Calculated properties

According to DFT (r2SCAN), trigonal O$_{6}$PbTeV [P$\bar{3}$1c] has a calculated band gap of 0.84 eV.
According to DFT (r2SCAN), CuMg2AlSe4 [I-42m] has a highest phonon frequency of 379 cm-1, a highest longitudinal phonon frequency at gamma of 379 cm-1, a mean phonon frequency of 188 cm-1, a Debye temperature of the mean phonon frequency of 361 K, a widest phonon gap of 76 cm-1 and a zero point energy of 35.0 meV/atom.
At the r2SCAN+rVV10 level, orthorhombic CaSSb$_{2}$Sr$_{3}$ [Immm] shows a mean Bader charge (Sr) of 1.43 e, a mean Bader charge (Ca) of 1.42 e, a mean Bader charge (Sb) of -2.08 e and a mean Bader charge (S) of -1.56 e.
At the DFT (r2SCAN) level, the (0001) surface of Fe2Co3Ge [P-3m1] (ending in Co over Fe and, on the other side, ending in Ge over Co) shows a mean surface energy of 2.17 J/m² and a mean tensile surface stress averaged over directions of 2.5 N/m.
At the PET-MAD-S 1.6 (machine-learned potential) level, CaGeF6 [R-3] shows a shear modulus (Hill average) of 17.69 GPa, a Young's modulus (Hill average) of 36.94 GPa, an elastic constant C11 of 34.98 GPa, an elastic constant C12 of -13.39 GPa, an elastic constant C13 of 14.09 GPa and an elastic constant C33 of 49.40 GPa.
At the DFT-PBEsol level, monoclinic In$_{3}$GaAlP$_{5}$ (indium gallium aluminum phosphide) [Cm] (at 6 GPa) shows a lowest optical phonon at the zone centre (negative if imaginary) of 53.69 cm⁻¹, a mean electronic relative permittivity of 9.982 and a long-wavelength refractive index (mean over directions) of 3.159.
According to PBE0, monoclinic Mg$_{3}$O$_{2}$Se [Cc] has a shear modulus (Hill average) of 28.10 GPa, a Young's modulus (Hill average) of 76.03 GPa, a highest zone-centre vibration of the computed cell of 545.6 cm⁻¹, a Poisson's ratio (Hill average) of 0.353, a longitudinal speed of sound in a polycrystal of 6.114 km/s and a transverse speed of sound in a polycrystal of 2.914 km/s.
According to DFT (r2SCAN), monoclinic PtAu$_{2}$Sn$_{2}$Sb$_{2}$ (platinum gold tin antimonide) [C2/m] has a resistivity times mean free path along worst axis of 20.8 ×10⁻¹⁶ Ω m².
At the DFT (r2SCAN) level, orthorhombic Sc$_{2}$ZnAl$_{5}$ intermetallic [Pbam] shows an elastic constant (C11) of 199 GPa, an elastic constant (C12) of 33.7 GPa, an elastic constant (C13) of 44.6 GPa, an elastic constant (C22) of 199 GPa, an elastic constant (C23) of 45.6 GPa and an elastic constant (C33) of 190 GPa.
According to DD-r2SCANH, ZnO2 [Pa-3] (-1.5% biaxial strain in the (001) plane) has a calculated smallest direct gap of 5.919 eV.
At the DFT (r2SCAN) level, a (105) slab of tetragonal Mg$_{3}$Ag$_{2}$ intermetallic [I4/mmm] shows a work function of 4.03 eV.
According to r2SCAN+rVV10, orthorhombic Cs$_{2}$RbInSb$_{2}$ (cesium rubidium indium antimonide) [Ibam] has a calculated least direct gap of 1.09 eV and a calculated band gap with spin-orbit coupling of 1.00 eV.
At the r2SCAN+rVV10 level, trigonal In$_{2}$Ga$_{3}$AlSb$_{6}$ (indium gallium aluminum antimonide) [P3m1] (remark: doubtful: the gap is so narrow that the bands may be crossed or inverted) shows a calculated band gap of 0.02 eV.
According to DFT-PBEsol, hexagonal FHLa$_{2}$SSe [P$\bar{6}$m2] (2 + 2 superlattice) has a formation energy of -2.34 eV/atom.
As measured, BaGe2 (I41/amd) has a volume of 27.76 Å³/atom (diffraction). According to DFT (r2SCAN), BaGe2 [P-3m1] has a volume of 27.9 Å³/atom.
At the r2SCAN+rVV10 level, La5AsTe4 [I4/mmm] shows a unscreened plasma energy of free electrons of 3.97 eV, a least unscreened plasma energy over polarisations of 3.14 eV, a lowest plasmon of 10.42 eV, a sunlight absorbed by an opaque piece of 58 %, a daylight through a 10 nm film of 68 % and a width of hyperbolic range of 0.00 eV.
According to HSE06+D3, trigonal Ga$_{3}$In$_{5}$Se$_{4}$Te$_{4}$ [P3m1] (-1% biaxial strain in the (0001) plane) has a lattice constant a of 4.027 Å, a lattice constant c of 34.98 Å, a density of 5.439 g/cm³, a mean distance to the nearest neighbour of 2.647 Å, a shortest distance from Ga to its first shell of neighbours of 2.547 Å and a longest distance from Ga to its first shell of neighbours of 2.654 Å.
At the r2SCAN+rVV10 level, tetragonal GaAlBi$_{2}$ intermetallic [I$\bar{4}$2d] shows a mean Bader charge (Ga) of 0.31 e, a mean Bader charge (Al) of 1.53 e and a mean Bader charge (Bi) of -0.92 e.
At the hybrid DFT (HSE06) level, a monoclinic BaMnO$_{7}$P$_{2}$(011) slab [P2$_{1}$/c] (terminated by Ba over O, Mn and O, from the bulk band edges) shows a surface electron affinity of 0.28 eV.
At the DFT (r2SCAN) level, orthorhombic Pd$_{2}$Pt$_{8}$Al intermetallic [Immm] shows a plasma frequency of 4.09 eV, a rms Fermi velocity of 3.46 ×10⁵ m/s, a resistivity times mean free path of 11.3 ×10⁻¹⁶ Ω m², a lowest plasma frequency of 3.38 eV, a highest plasma frequency of 4.51 eV and a resistivity times mean free path along best axis of 9.13 ×10⁻¹⁶ Ω m².
According to DFT (r2SCAN), ThOs2P2 [Pnma] has a mean linear thermal expansion at 300 K in the full quasi-harmonic approximation by r2SCAN of 6.9 10⁻⁶/K and a share of the positive part of the expansion at 300 K that modes with a negative Grüneisen parameter cancel, by r2SCAN of 0.00 %.
At the r2SCAN+U+rVV10 level, monoclinic K$_{3}$Tl$_{3}$CrBr$_{8}$ (potassium thallium chromium bromide) [C2/m] shows a calculated band gap of 1.37 eV.
According to hybrid DFT (HSE06), monoclinic GeNaO$_{5}$P [C2/c] has a calculated least direct gap of 5.81 eV and a calculated band gap with spin-orbit coupling of 5.66 eV.
According to DFT (r2SCAN), rhombohedral ScTiNi$_{2}$Sn$_{2}$ intermetallic [R3m] has a formation energy of -0.61 eV/atom.
At the PET-OMat-S (machine-learned potential) level, tetragonal GeMgN$_{2}$ [I$\bar{4}$2d] (-3.6% biaxial strain in the (110) plane) shows an energy relative to the unstrained cell of 26.38 meV/atom and a mean in-plane stress, positive in tension of -9.568 GPa.
At the r2SCAN+U level, a chemically disordered alloy of NiW$_{0.625}$Mo$_{0.375}$O$_{4}$ [P2/c] shows a mixing energy of -0.2 meV/atom, an interaction parameter of -0.006 eV per shared site, a net spin moment of 0.00 μB/atom, a density of 7.09 g/cm³ and a volume above Vegard's law of -0.1 %.
According to r2SCAN+rVV10 with HSE06 band edges, R$\bar{3}$m CdCl$_{2}$(0001) grown on Ibam Ba$_{2}$ZnSb$_{2}$(110) has a valence offset (film less substrate) of -4.46 eV and a conduction offset (film less substrate) of -0.21 eV.
At the r2SCAN+rVV10 level, Mg2CdZnSe4 [I-42m] shows a formation energy of -1.11 eV/atom.
At the DFT (r2SCAN) level, orthorhombic N$_{5}$Si$_{3}$Y [P2$_{1}$2$_{1}$2$_{1}$] shows an elastic constant (C11) of 345 GPa, an elastic constant (C12) of 103 GPa, an elastic constant (C13) of 93.0 GPa, an elastic constant (C22) of 347 GPa, an elastic constant (C23) of 107 GPa and an elastic constant (C33) of 248 GPa.
At the hybrid DFT (HSE06) level, YCu3As2 [P-3m1] shows a volume of 16.4 Å³/atom.
When GaN (F-43m) is measured, the highest zone-centre phonon is 552 cm⁻¹. According to Tersoff (force field), cubic GaN (remark: without LO-TO splitting) has a highest zone-center phonon frequency of 788 cm-1.
At the HSE06+SOC level, holes in tetragonal HgCdS$_{2}$ (mercury cadmium sulfide) [P$\bar{4}$m2] shows a highest power factor over relaxation time (300 K) of 15 ×10¹⁰ W/(m K² s), a highest power factor over relaxation time (600 K) of 42 ×10¹⁰ W/(m K² s) and a highest power factor over relaxation time (900 K) of 74 ×10¹⁰ W/(m K² s).